Simulation summary

crystal; space group; case; method; remark; result; observed
Sn₃Cu₂La₃; Cmcm, no. 63; -; DFT-r2SCAN; -; calculated electronic band gap 0.00 eV; -
KNO₂ (potassium nitrite); Imm2, no. 44; -; DFT-PBEsol; -; formation energy from the elements -1.01 eV per atom; KNO2 (rhombic): formation enthalpy = -0.9582 eV/atom (298 K)
FeNbP; Pnma, no. 62; -; r²SCAN + spin-orbit coupling; The undoped crystal's own electrons and holes change the coefficient by 10 μV/K or more up to 10²¹ per cm³ at 300 K, up to 10²¹ at 600 K and up to 10²¹ at 900 K, and the second set's often at heavier doping and lower temperature too. Those values, of which some even have their sign reversed, hang on the overlap, and on giving electrons and holes the same relaxation time. r2SCAN can close a real gap; "intrinsic a-axis conductivity normalised by the relaxation time τ at 300 K 49 ×10¹⁸ per Ω m s; intrinsic a-axis conductivity normalised by the relaxation time τ at 600 K 48 ×10¹⁸ per Ω m s; intrinsic a-axis conductivity normalised by the relaxation time τ at 900 K 47 ×10¹⁸ per Ω m s; undoped electrical conductivity over relaxation time along the b axis at 300 K 83 ×10¹⁸ per Ω m s; undoped electrical conductivity over relaxation time along the b axis at 600 K 84 ×10¹⁸ per Ω m s; undoped electrical conductivity over relaxation time along the b axis at 900 K 88 ×10¹⁸ per Ω m s"; -
SnHgCu₂SeS₃; Cm, no. 8; free carriers (electrons); HSE06 + spin-orbit coupling; -; "largest ratio of power factor to scattering time at 300 K 1.1 ×10¹⁰ W/(m K² s); largest ratio of power factor to scattering time at 600 K 3.4 ×10¹⁰ W/(m K² s); largest ratio of power factor to scattering time at 900 K 7.8 ×10¹⁰ W/(m K² s)"; -
Ni₆Sc₁₂Ge; Im-3, no. 204; -; DFT-r2SCAN; -; "⟨q_Bader⟩(Sc) 1.26 e; ⟨q_Bader⟩(Ni) -1.95 e; ⟨q_Bader⟩(Ge) -2.46 e"; -
Al₃Pd₅; Pbam, no. 55; -; DFT-r2SCAN; -; magnetic moment 0.00 μB per atom; -
wurtzite boron phosphide; -; -1.6% [0001] uniaxial strain; DFT-r2SCAN; -; "a 3.190 Å; c lattice constant 5.205 Å; D_calc 3.025 g/cm3; mean distance to the closest neighbouring atom 1.953 Å; minimum first-shell distance around B 1.953 Å; maximum first-shell bond length around boron 1.954 Å"; unstrained BP (cubic, F-43m): density = 2.97 g/cm³
CrNiBiO₅; P-1, no. 2; -; r²SCAN+U; -; "site-projected magnetic moment of Ni 1.68 μB; site-projected magnetic moment of Cr -0.75 μB"; -
GeO; Pca21; S on O's site, in the growth that favours it most; r²SCAN+rVV10 with HSE06 band edges; further charges may be stable; defect formation energy with EF halfway between the VBM and CBM 0.61 eV; -
Cs2Fe2O(PO4)2; P-1; -; r²SCAN+U; -; "ΔE_hull 15 meV atom⁻¹; D_calc 3.71 g/cm3"; -
Cr₃O₄ (chromium(II,III) oxide); I4₁/amd, no. 141; -; r²SCAN+U; -; specific isochoric heat capacity cv at T = 298 K 0.585 J/g·K; -
Ba8Sb5Cl; I-4; -; r²SCAN+rVV10 shifted to the HSE06 gap; -; "refractive index at 589 nm (E ⊥ c) 4.49; index of refraction for c-polarized light (589 nm) 4.29"; -
Ti₃ZrGe₂; I4mm, no. 107; -; DFT-r2SCAN; -; "Drude plasma energy ħΩ_p 2.87 eV; rms band velocity at the Fermi level 3.20 ×10⁵ m/s; ρ·λ 20.8 ×10⁻¹⁶ Ω m²; lowest plasma frequency ωp 1.75 eV; ħω_p (max) 3.29 eV; product of resistivity and electron mean free path along the most favourable axis 16.4 ×10⁻¹⁶ Ω m²"; -
HfSSe on Bi2Te2S; -; -; r²SCAN+rVV10; -; "areal binding energy 13.93 meV Å⁻²; interlayer separation 3.54 Å; interface dipole (ID) 0.082 eV"; -
orthorhombic Cu₃AsS₄(010) with a hexagonal LiO(10-10) overlayer; -; -; r²SCAN+rVV10 with HSE06 band edges; -; "valence band step from Cu₃AsS₄ to LiO -0.21 eV; conduction band step from Cu₃AsS₄ to LiO 3.18 eV"; -
SnGa₃Pd₁₂; P4/mmm, no. 123; -; DFT-r2SCAN; -; "Pd 4d partial density of states at the Fermi level per eV per Pd atom 0.75; Ga 4s partial density of states at the Fermi level per eV per Ga atom 0.20; Ga 4p partial density of states at the Fermi level per eV per Ga atom 0.17; Sn 5s partial density of states at the Fermi level per eV per Sn atom 0.16; Sn 5p partial density of states at the Fermi level per eV per Sn atom 0.21"; -
wolframite-type magnesium tungstate; -; -; HSE06+BSE; -; "ground-state direct-exciton binding energy 1.045 eV; first bright exciton energy EX 4.047 eV; refractive index n at 589 nm with electron-hole interaction 2.208"; refractive index = 2.2027 (at 633 nm, greatest principal value, prism coupler)
HfBaSb₂O₈; P-3m1, no. 164; -; PBEsol+D3(BJ); -; "second-order elastic constant C33 101.3 GPa; second-order elastic constant C44 16.27 GPa; isotropic Poisson ratio (VRH) 0.349; longitudinal sound velocity vl (polycrystalline) 4.176 km/s; shear sound speed (polycrystalline) 2.009 km/s; θD from elastic constants 260.1 K"; -
In₂Y₄O; P2₁/m, no. 11; (010) face, terminated by 2 Y over Y₂In₂O and, on the other side, terminated by Y₂In₂O over 2 Y; DFT-r2SCAN; -; "surface energy averaged over both terminations 1.15 J m-2; mean surface stress (fxx + fyy)/2 (tension positive) 0.3 N/m"; -
PdMg₅; Pmma, no. 51; -; DFT-r2SCAN; -; Mg–Pd nearest-neighbor distance 2.73 Å; -
Sn₂Au₄AgBa; R-3m, no. 166; -; DFT-r2SCAN; -; "C11 105 GPa; C12 62.8 GPa; C13 44.7 GPa; C33 76.5 GPa; C44 16.6 GPa; C14 -12.8 GPa"; -
NiFe₅Si₂; P-4m2, no. 115; -; DFT-r2SCAN; -; g(EF) 0.59 per eV per atom; -
OsS2I12; C2/m; -; rVV10; -; formation energy from the elements -0.32 eV per atom; -
Fe2NiAl; Immm; -; DFT-r2SCAN; -; "mean Bader basin volume V_Bader of Fe 12.7 Å³; mean Bader basin volume V_Bader of Ni 15.3 Å³; mean Bader basin volume V_Bader of Al 6.8 Å³"; -
ErCrO₃ (erbium chromite); Pnma, no. 62; -; DFT-HSE06; 4f moments left out; max. abs. magnetic moment per Cr atom (within atomic spheres) 2.41 μB; ordered moment = 2.9 μB (for Cr, 4.2 K)
GaCuLaSrO₅; Cm, no. 8; -; DFT-r2SCAN; -; "upper-bound estimate of the polarization reversal barrier Eb 171 meV atom⁻¹; upper bound on the polar well depth 171 meV atom⁻¹; upper limit of the intrinsic coercive field 93.8 MV/cm; energy of the nonpolar reference structure relative to the polar phase 171 meV atom⁻¹"; -
Na₃VS₃O₁₂; P-1, no. 2; -; r²SCAN+U; -; "S–O nearest-neighbor distance 1.45 Å; V–O nearest-neighbor distance 1.96 Å; Na–O nearest-neighbor distance 2.27 Å"; -
Sr2OS; R-3m; -; DFT-PBEsol; -; formation energy from the elements -2.41 eV per atom; -
FeCo4Al5; P4/mmm; (110) surface, 4.0 Å film; PBEsol+SOC; -; γ_surf 2.42 J m-2; -
FeCoF₄; P2₁/c, no. 14; -; r²SCAN+U; -; K0 113 GPa; -
HfRhSr₂O₆; Fm-3m, no. 225; -; DFT-r2SCAN; -; "site-projected magnetic moment of Rh 0.50 μB; site-projected magnetic moment of O 0.07 μB"; -
YLiCs₂I₆; Fm-3m, no. 225; Y(Li)⁰ defect, 40-atom host supercell; AM05; -; "calculated widest band gap in the vicinity of the Fermi level 2.584 eV; calculated HOMO-LUMO gap 0.000 eV"; -